Measured properties

formula, source, unit-cell volume [Å³]
"Cd(SbO3)2 (P-31m, 9 atoms per cell, powder XRD)", lab-measured, 114.2
"LiCl (cubic, Fm-3m, Z = 4, 298 K, asymmetric X-ray film method)", lab-measured, 135.8
"C7H4FeN3O2S2 (P-1, Z = 2, 273 K, diffraction)", lab-measured, 486.7
"CsMoP2HO9 (P21/c, Z = 4, diffraction)", lab-measured, 848.8
"BaVS3 (Cmcm, Z = 4, diffraction)", lab-measured, 434.6
"NdClO (P4/nmm, 6 atoms per cell)", lab-measured, 109.9
"Y4Si2S3O7 (I41/amd, 128 atoms per cell, 100 K, diffraction)", lab-measured, 1851
"C10H12Br2CuN4O2 (P-1, 31 atoms per cell, 123 K, diffraction)", lab-measured, 336.2
"NaTl (Fd-3m, 16 atoms per cell, 289 K, X-ray diffraction)", lab-measured, 419.9
"SiI4 (Pa-3, Z = 8, diffraction)", lab-measured, 1719
"Rb2S (CaF2 type, Fm-3m, 12 atoms per cell)", lab-measured, 449.5
"Nb6Ni8Be15 (G phase, Mg6Cu16Si7 type, Fm-3m, Z = 4)", lab-measured, 1235
"K3NaS2O8 (P-3m1, 14 atoms per cell, diffraction)", lab-measured, 201.5
"Tc (hcp, P63/mmc, 2 atoms per cell, 99Tc isotope)", lab-measured, 28.43
"Ce5B4C5 (Pna21, Z = 8, diffraction)", lab-measured, 1757
"N2H6F2 (R-3m, hexagonal axes, 30 atoms per cell)", lab-measured, 245.7
"H6C3O (P3221, 120 atoms per cell, 173 K, diffraction)", lab-measured, 969.5
"CeIrIn5 (P4/mmm, Z = 1, powder X-ray diffraction)", lab-measured, 163.8
"K5CeCu2N12O24 (Pn-3, 88 atoms per cell, diffraction)", lab-measured, 1205
"LiCl (rock-salt, Fm-3m, Z = 4, 298 K, salt in PDMS foam, dry N2, after cooling from 80 C, in situ XRD)", lab-measured, 137
"TaSe2 (P63/mmc, 12 atoms per cell, diffraction)", lab-measured, 261.1
"MgGa2O4 (spinel, Fd-3m, 56 atoms per cell, single crystal)", lab-measured, 568.9
"HgH12C2Br4N6 (C2/c, 100 atoms per cell, 298 K, diffraction)", lab-measured, 1391
"Co(HO)2 (P-3m1, Z = 1, powder, X-ray diffraction)", lab-measured, 40.46